Calculated properties

## MgAg$_2$GeS$_4$ (I$\bar{4}$), N$_\text{S}$
DD-RSH-CAM results
transition level above valence band (0/-1): 1.23 eV
transition level below conduction band (0/-1): 1.85 eV

## Na$_2$Si$_2$O$_5$ (disodium disilicate) (P2$_1$/c), T = 300 K
DFT-r2SCAN results
frequency below which heat is carried in 100 nm grains (50%): 82 cm-1
frequency below which heat is carried in 100 nm grains (90%): 494 cm-1

## Sn$_2$Ir$_3$La (P6/mmm)
DFT-r2SCAN results
interband ε2 (0.5 eV): 35
interband ε2 (0.75 eV): 43
interband ε2 (1 eV): 23
interband ε2 (1.25 eV): 21
interband ε2 (1.5 eV): 22
interband ε2 (2 eV): 17

## ordered NbTe$_{1.5}$S$_{0.5}$ (P3m1)
r2SCAN+rVV10 results
volume: 25.6 Å³/atom

## LiI·2H$_2$O (P$\bar{1}$)
r2SCAN+rVV10 results
formation energy: -1.20 eV/atom
expt.: LiI(H2O)2 (phase not stated): formation enthalpy = -212.81 kcal/mol (298 K)

## I41/amd HfSiO4(100) on P4/mmm TiAl(001)
r2SCAN+rVV10 results
remark: this method missed its lab check
static permittivity of the film's bulk crystal along the normal: 11.4
electronic permittivity of the film's bulk crystal along the normal: 3.66

## Magnéli phase purple tungsten oxide
revPBE results
lattice constant a: 14.250 Å
lattice constant b: 3.825 Å
lattice constant c: 17.941 Å
cell angle β: 110.67 degrees
expt.: a = 18.329, b = 3.784, c = 14.037 Å (polycrystal, powder X-ray diffraction, on the paper's own axes)

## UAl2Si (P4/mmm)
DFT-r2SCAN results
absorption of a small sphere in water (400 to 700 nm): 14 μm²/μm³
absorption of a small sphere in water (700 to 1350 nm): 4.6 μm²/μm³

## ordered Hf$_{0.25}$Zr$_{0.75}$Cl$_2$ (Cm)
optB88-vdW results
calculated band gap: 0.79 eV

## AgZn5 (I4/mcm)
DFT-PBEsol results
lowest optical phonon at the zone centre (negative if imaginary): -37.04 cm⁻¹

## NbLaNaKO$_5$ (P4/nmm)
DFT-r2SCAN results
field gradient Vzz (K): 1.62 ×10²¹ V/m²
field gradient's asymmetry (K): 0.00
quadrupole coupling size (K): 2.36 MHz
highest NQR line (K): 1.18 MHz
field gradient Vzz (Na): 0.64 ×10²¹ V/m²
field gradient's asymmetry (Na): 0.00

## GeSbTeSe glass (atomic ratio Ge:Sb:Te:Se = 29:19:23:29)
DFT-r2SCAN results
remark: a learned potential made the glass
static dielectric constant: 27.800

## H$_6$O$_2$HfF$_6$ (P$\bar{3}$m1)
r2SCAN+rVV10 results
formation energy: -2.25 eV/atom

## CrTeS (P3m1)
r2SCAN+rVV10 results
layer thickness between outermost nuclei: 3.14 Å
layer strain when freed: -0.8 %
layer spacing in the crystal: 6.32 Å
shortest contact between layers: 3.80 Å

## amorphous Ge21P6Se65S8
r2SCAN+rVV10 results
remark: a learned potential made the glass
harmonic heat capacity (100 K): 0.225 J/(g K)
harmonic heat capacity (150 K): 0.275 J/(g K)
harmonic heat capacity (200 K): 0.302 J/(g K)
harmonic heat capacity (250 K): 0.317 J/(g K)
harmonic heat capacity (300 K): 0.327 J/(g K)
harmonic heat capacity (400 K): 0.337 J/(g K)

## IrNi$_8$S$_8$ (Fm$\bar{3}$m)
DFT-r2SCAN results
elastic constant (C11): 229 GPa
elastic constant (C12): 91.6 GPa
elastic constant (C44): 54.9 GPa